{"compound": "CuAgZn4", "space_group": "P4/mmm", "method": "DFT (r2SCAN)", "remark": "metallic, and in good metals electrons carry most of the heat", "bulk over shear modulus": 3.98, "longitudinal sound speed [km/s]": 4.15, "transverse sound speed [km/s]": 1.80, "mean sound speed [km/s]": 2.04, "Debye temperature [K]": 252, "minimum lattice thermal conductivity [W/(m K)]": 0.74}
{"compound": "Cr3Ni3Pd", "space_group": "I4/mmm", "method": "DFT (r2SCAN)", "remark": "the magnetic order is undecided", "largest atomic moment [μB]": 2.92, "magnetisation [T]": 0.11, "size of the spin polarisation at Fermi level [%]": 20, "lead of parallel spins over the best other order [meV per magnetic atom]": -255}
{"compound": "HgZnSeS", "space_group": "R3m", "method": "r2SCAN+rVV10", "electron mass (in the ab plane) [m_e]": 0.081, "electron mass (along c) [m_e]": 0.082}
{"compound": "In4Te2Se3", "space_group": "C2/m, No. 12", "method": "r2SCAN+rVV10", "bulk modulus [GPa]": 50}
{"compound": "Zn3MgO4", "space_group": "P-4m2, No. 115", "system": "same cell size and shape as CdZn3O4", "method": "r2SCAN0", "calculated smallest direct gap [eV]": 3.711, "measured": "Zn3MgO4 (alloy, P63mc): band gap = 3.83 eV (film, optical absorption)"}
{"compound": "Ca2PN3", "space_group": "Cmce, No. 64", "system": "at 600 kelvin", "method": "DFT (r2SCAN)", "frequency below which heat is carried (50%) [cm-1]": 103, "frequency below which heat is carried (90%) [cm-1]": 418}
{"compound": "PdFe3O", "space_group": "Pm-3m, No. 221", "method": "HSE12", "calculated band gap [eV]": 0.00}
{"compound": "cubic Na2Se(110)/cubic GaAs(110) interface", "method": "r2SCAN+rVV10", "work of separation [J/m²]": 0.510, "shortest distance across [Å]": 2.50, "interface dipole [eV]": -1.46}
{"compound": "Fm-3m LaSe(100) on Fm-3m InTe(100)", "method": "r2SCAN+rVV10", "work of separation [J/m²]": 1.60, "shortest distance across [Å]": 3.35, "contact potential [eV]": -2.15}
{"compound": "TmMn2Ge2", "space_group": "I4/mmm", "system": "-1.5% biaxial strain in the (110) plane", "method": "rMS-RPBEl", "magnetic moment [μB per atom]": 1.17}
{"compound": "CuCoW2Nb4", "space_group": "R-3m, No. 166", "method": "hybrid DFT (HSE06)", "magnetic moment [μB per atom]": 0.19}
{"compound": "CrMo8W2", "space_group": "C2/m, No. 12", "method": "DFT (r2SCAN)", "volume [Å³ per atom]": 15.4}